Simulation summary

compound, symmetry, system, method, remark, calculated band-gap energy [eV], experiment
TiVIr6, #187, at 10 GPa, PBEsol+DMFT, -, 0.0, -
Ga5Al2P3Sb4, #160, at 6 GPa, hybrid DFT (HSE06), -, 0.3, -
B8 BaO, -, -, GW (G0W0@HSE06), -, 4.1, "BaO (rocksalt, Fm-3m): band gap = 4.0 eV"
NaSnP, #156, -, hybrid DFT (HSE06), -, 1.1, "NaSnP (P63mc): band gap = 0.95 eV (powder, diffuse reflectance)"
C16H10O5, Pc, -, r2SCAN+rVV10, -, 3.5, -
AcTh2GeN5, I4/mcm, -, hybrid DFT (HSE06), -, 2.8, -
GaAl2PSb2(100) surface, #44, d_slab = 4.2 Å, hybrid DFT (HSE06), -, 2.2, -
Sr2Ag2SiGe, P4mm, -, hybrid DFT (HSE06), -, 0.0, -
Fr2Fe2Cl7, #8, -, hybrid DFT (HSE06), -, 2.1, -
Ba2Zn5Al3, #115, -, DFT (r2SCAN), -, 0.0, -
NiAu, P4/nmm, -, DFT (r2SCAN), -, 0.0, -
NaAg4Cl5, #139, uniaxially strained by -0.75% along [001], HISS+SOC, -, 3.4, -
MnPdTiSe4, Cm, -, DFT (r2SCAN), -, 0.0, -
IrO(Se2O5)(SeO3), #9, -, r2SCAN+rVV10, -, 0.1, -
La2TaNbO8, P2, +2.25% shear strain between [100] and [010], hybrid DFT (HSE06), -, 5.2, -
CdZn4STe4, #44, -, hybrid DFT (HSE06), -, 1.9, -
Ag2HgGeS3Te, Cm, +1.5% biaxial strain in the (001) plane, revTPSS, doubtful: the gap is so narrow that the bands may be crossed or inverted, 0.0, -
GeSi2, #156, -, HSEsol, -, 1.0, -
CrRu3, #194, -, hybrid DFT (HSE06), -, 0.0, -
Ca3LaBi3, P213, -, hybrid DFT (HSE06), -, 1.1, -
MoO3, #198, -, hybrid DFT (HSE06), -, 4.1, "MoO3 (Pnma): band gap = 2.8 eV (powder, diffuse reflectance)"
CuZn2AlTe4, #121, -, an optimally tuned hybrid with spin-orbit coupling, -, 2.4, -
Sc3TiSn2N2, #156, -, hybrid DFT (HSE06), -, 0.0, -
CuZnAs, #63, -, DFT (r2SCAN), -, 0.0, -
ReAlSi, P4/nmm, -, hybrid DFT (HSE06), -, 1.0, -
Sc3PdGa3Ge2, #189, -, DFT (r2SCAN), -, 0.0, -
MgZn7Pd2O10, #25, -, DD-r2SCANH with spin-orbit coupling, -, 2.4, -
In3GaSb4, #121, -, r2SCAN+rVV10, without spin-orbit coupling, 0.2, -
Cs2HgClBr3, #71, -, hybrid DFT (HSE06), -, 2.2, -
calcite-type GaBO3, -, -, hybrid DFT (HSE06), -, 6.2, -
Li7NbO6, #146, -, hybrid DFT (HSE06), -, 5.5, -
Ti2Si2SeS, #99, -, DFT (r2SCAN), -, 0.0, -